Simulation summary

| formula | symmetry | case | method | remark | result | measured |
|---|---|---|---|---|---|---|
| Sc5SbTe5 | C2/m | (001) face, outermost layer a half layer of Te, subsurface ScTe | r2SCAN+rVV10 | - | change in distance of the outermost Te atoms from the slab midplane on relaxation 0.06 Å | - |
| Sn(Se1−xOx)2 (x = 0.0305) | P-3m1 | configurationally random alloy | r2SCAN+rVV10 | - | ΔH_mix 12.5 meV/atom; regular solution parameter Ω 0.638 eV per shared site; density 5.79 g/cm3; relative excess volume V^E/V_Vegard 1.0 % | - |
| MgV2O6 | C2/m | -1.6% biaxial strain in the (010) plane | PBEsol | without LO-TO splitting | highest-frequency Γ mode without LO–TO splitting 1005 cm⁻¹ | unstrained MgV2O6 (monoclinic brannerite-type, C2/m): highest zone-centre phonon 922 cm⁻¹ (powder, 300 K, Raman) |
| CaTaWO6 | P42nm | at T = 600 K | r2SCAN+U | - | phonon thermal conductivity 3.4 W/(m K); lattice thermal conductivity without isotope scattering 3.4 W/(m K); κL at 100 nm grain size 2.8 W/(m K); phonon thermal diffusivity 1.1 mm²/s; isochoric volumetric heat capacity 3.07 MJ/(m³ K); Cv-weighted anharmonic phonon linewidth as % of frequency 5.8 | - |
| La2SiO5 | C2/c | v_{O}, reduced coordinates (0, 0.25, 0.25), position 4e | r2SCAN with HSE06 band edges | further charges may be stable | ZPL for capture of a valence-band hole (initial charge state +1) 3.60 eV; Franck-Condon shift dFC for capture of a hole by a center of charge +1 1.12 eV; mean phonon energy of the q → q + 1 hole-capture transition with q = +1 46 meV; S (Huang–Rhys, lower bound) for h⁺ capture at q = +1 24.4; classical nonradiative hole-trapping barrier (defect charge +1 before capture) 1.37 eV; peak photon energy emitted if hole capture by the +1 charge state is radiative 2.48 eV | - |
| TaNbMo6 | P4/mmm | superlattice period 1 + 1 | MACE-MPA-0 (machine-learned potential) | - | elastic tensor component C44 74.38 GPa; ν (Hill average) 0.343; polycrystalline P-wave velocity 6.282 km/s; polycrystalline shear wave velocity 3.069 km/s; Debye temperature derived from elastic moduli 404.8 K | - |
| ScInW2O8 | P-3m1 | pressure: 4 GPa | PBEsol | - | lowest ω_opt(Γ) (< 0 if imaginary) -50.32 cm⁻¹; average electronic part of the relative permittivity 3.988; orientationally averaged refractive index in the long-wavelength limit 1.997; Δn (ne − no) -0.116 | - |
| Na2HfTeO6 | R-3 | - | HSE06 | - | lowest ω_opt(Γ) (< 0 if imaginary) 80.98 cm⁻¹ | - |